Simulation summary

When monoclinic CdReO4Br (C2/m, No. 12) is calculated with HSE06, the calculated bandgap is 3.65 eV.

We ran r2SCAN on monoclinic Mg5MnS6 (C2/m, No. 12) and found that its calculated bandgap is 2.72 eV.

We ran r2SCAN on monoclinic Y3Ni2Ge4 (C2/m, No. 12) and found that its mean net atomic charge of Y from Bader analysis is 1.63 e, its mean net atomic charge of Ni from Bader analysis is -0.46 e and its mean net atomic charge of Ge from Bader analysis is -0.99 e.

We ran HSE06 on a (100)-oriented orthorhombic ZnSiO3 surface (Ibam, No. 72) (terminated by O over Si and 2 O, from the bulk band edges) and found that its surface electron affinity is 3.68 eV.

When hexagonal Nb3SnS6 (P6322, No. 182) is calculated with HSE06, the calculated bandgap is 0.00 eV.

We ran PBEsol on cubic Sr2Si (Fm-3m, No. 225) (under biaxial strain of +1.6% in the (001) plane) and found that its volume is 36.5 Å^3/atom. Experiment gives unstrained Sr2Si (Pnma) a volume of 33.35 Å³/atom (diffraction).

We ran Boltzmann equation in r2SCAN+U on ZnCo3Fe8O16 (P-4m2) (remark: without scattering by spins) and found that its κ_lat anisotropy ratio (max/min) at 300 K from BTE calculations using r2SCAN with a Hubbard U correction is 1.06, its smallest principal value of the lattice thermal conductivity tensor at 300 K from the Boltzmann transport equation with r²SCAN+U is 20.35 W/m-K and its r2SCAN+U BTE lattice thermal conductivity κ_lat at 300 K, averaged over x, y and z is 20.77 W/m-K.

We ran r2SCAN on a neutral B vacancy defect in rhombohedral SrAl2O(BO3)2 (R-3c, No. 167) (boron chemical potential at its upper limit) and found that its E_form is 10.67 eV.

We ran r2SCAN+rVV10 on orthorhombic CsCuMgS2 (Cmme, No. 67) and found that its convex hull distance ΔE_hull is 3 meV per atom, its crystal binding energy relative to isolated atoms is 3.80 eV per atom and its mass density is 3.74 g cm⁻³.

When monoclinic SbS2 (C2/m, No. 12) is calculated with r2SCAN+rVV10 and r2SCAN, the Frohlich coupling strength for holes is 1.59, the hole-polaron binding energy E_b is 29 meV, the hole-polaron mass m_pol is 0.48 m0 and the average longitudinal optical (LO) phonon energy is 19 meV.

We ran r2SCAN+rVV10 on tetragonal Ca4Bi2S (I4/mmm, No. 139) and found that its shear modulus G is 26.4 GPa, its E-modulus is 65.2 GPa, its transverse contraction ratio is 0.24, its mass density is 4.60 g cm⁻³, its bulk modulus −V(∂P/∂V) is 41.3 GPa and its universal anisotropy index A^U is 0.93.

When rhombohedral Mg2Ni3Ga2 (R-3m, No. 166) is calculated with r2SCAN, the imaginary part of the interband dielectric function at 3 eV is 11 and the imaginary part of the interband dielectric function at 5 eV is 7.3.

When tetragonal La2ScPt7P3 (I-4m2, No. 119) is calculated with HSE06, the calculated SOC-corrected band gap is 0.00 eV.

When laurionite-type Ba(OH)Cl is calculated with r2SCAN, the m_h* (∥ c) is 2.2 m0, the hole effective mass along the b axis is 2.4 m0 and the hole effective mass along the a axis is 5.3 m0.

We ran r2SCAN on tetragonal Sr5Pt2Sn (I4/mcm, No. 140) and found that its imaginary part of the interband dielectric function at 3 eV is 8.3 and its imaginary part of the interband dielectric function at 5 eV is 4.7.

We ran r2SCAN on Hg replacing Al (site 2 of 3) in monoclinic ordered Ga0.5Al0.5P (C2, No. 5) (1 out of 9) and found that its unit-cell parameter a is 5.465 Å, its lattice constant b is 16.53 Å, its c-axis length is 5.478 Å, its mean dopant-site bond length (CN = 4) is 2.513 Å and its ΔV_atom/V_atom is 0.997 %.

We ran r2SCAN on cubic ordered GaSb0.125P0.875 (F-43m, No. 216) and found that its phonon thermal conductivity κ_ph in the direction where it is highest, from the Boltzmann equation with r2SCAN at 300 K is 37.01 W/m-K.

When DyAlO3 (Pnma) is calculated with r2SCAN, the temperature derivative of the conduction band minimum energy at 300 K without thermal expansion is -0.43 meV/K, the zero-point renormalization of the conduction band minimum at fixed lattice parameters is -293 meV and the fixed-lattice ΔE_CBM(300 K) is -364 meV.

When a S interstitial in monoclinic KHfS2F (P21/m, No. 11) (under the most favorable growth conditions for the defect) is calculated with r2SCAN with HSE06 band edges, the formation energy at the VBM for charge state -2 is 6.32 eV.

When CsK2Yb(PO4)2 (P-3m1) is calculated with r2SCAN, the electron occupation of the 5p subshell per cesium atom is 5.9, the band center ε_5p − E_VBM of occupied Cs states is -6.40 eV, the electron occupation of the 3p subshell per potassium atom is 6.0, the band center ε_3p − E_VBM of occupied K states is -11.93 eV, the electron occupation of the 5d subshell per ytterbium atom is 1.3 and the band center ε_5d − E_VBM of occupied Yb states is -3.89 eV.

We ran r2SCAN on WRu (Imma) and found that its mass density is 15.63 g cm⁻³, its avg. NN distance r_NN is 2.623 Å, its unit-cell parameter a is 3.053 Å, its lattice constant b is 4.422 Å, its c-axis length is 8.968 Å and its mean bond length between the W site and its 8 nearest neighbours is 2.659 Å.

We ran r2SCAN on cubic Co7Cu (Fm-3m, No. 225) and found that its volume is 10.9 Å^3/atom.

We ran MACE-MPA-0 (machine-learned potential) on tetragonal Mo2RuNi (I4/mmm, No. 139) and found that its softest optical mode frequency at q = 0 (negative if unstable) is 126.4 cm^-1.

We ran r2SCAN on a (110)-oriented orthorhombic ZnBeS2 surface (Pna21, No. 33) (terminated by Zn over S, from the bulk band edges) and found that its surface electron affinity is 2.43 eV.